DFT-HSE06 run on CaMg2CdO4 in Cmmm, #65, biaxially strained by -3% in the (001) plane finished: calculated smallest direct gap = 4.656 eV
M08-SO run on CdZn3O4 in Amm2, #38 finished: calculated smallest direct gap = 4.484 eV; vs expt.: CdZn3O4 (alloy, P63mc): band gap 2.46 eV (film, near-band-edge luminescence)
MGGAC run on As4Se2S3 in C2/c, #15, -3.6% strain along the [100] axis, no transverse cell relaxation finished: calculated smallest direct gap = 1.327 eV
DFT-PBEsol run on RbSc5Te8 in C2/m (remark: doubtful: the gap is so narrow that the bands may be crossed or inverted) finished: calculated smallest direct gap = 0.332 eV